ScPdNi4 in F-43m, +1.5% uniaxial strain along [110] by DFT (PBEsol) → cell volume per atom 12.5 Å3/atom
Pb₄GeSe₂Te₃ in R3m by r2SCAN meta-GGA → electron effective mass m* 0.15 m0
Cs2CoVSe4 in Fddd by r²SCAN+rVV10 → average Bader volume of Cs 38.3 Å3, average Bader volume of Co 14.0 Å3, average Bader volume of V 10.9 Å3, average Bader volume of Se 37.7 Å3
Mg2PtSi2 in C2/m by r2SCAN meta-GGA → λ_dip (reflectance) 480 nm, dip reflectance 47 %
Rb2TlGaCl6 in P4/mmm by r2SCAN meta-GGA → E_form -1.50 eV/atom
Ni(SCN)2 in C2/m, at 300 K by r²SCAN+rVV10 → isochoric volumetric heat capacity 1.95 MJ/(m³ K)
Zr₃GeC₂ in P6₃/mmc by r2SCAN meta-GGA (remark: metallic, and in good metals electrons carry most of the heat) → B/G ratio 1.48, longitudinal wave velocity 7.00 km/s, shear-wave speed cs 4.18 km/s, mean sound velocity vm 4.62 km/s, Debye temperature 553 K, κL,min 1.4 W/(m K)
Fe3Ni4Ga in I4/mmm by r2SCAN meta-GGA → NN Fe–Ni separation 2.50 Å, NN Ni–Ga separation 2.50 Å
Cs4SrH6 in R-3c by an estimate of Ce³⁺'s light (r²SCAN+U ΔSCF and a learned potential's force constants, scaled to measurement) → estimated Eem (Ce³⁺, 5d→4f) 1.85 eV
Li₂Ta₂SeS₃ in P3m1, +1.5% uniaxial deformation along [11̄00] by HSE06 hybrid DFT → calculated direct band gap 1.648 eV
K₃Np(PO₄)₂ in P2₁/m by r²SCAN+U → unsigned on-site spin magnetic moment (Np, w/ SOC) 3.36 μB, spin contribution to the total magnetic moment with SOC 3.89 μB per formula unit
Hf₂ZrIrCu₂Al₃ in Amm2 by r2SCAN meta-GGA → avg. Im ε_inter for λ from 800 to 2500 nm 29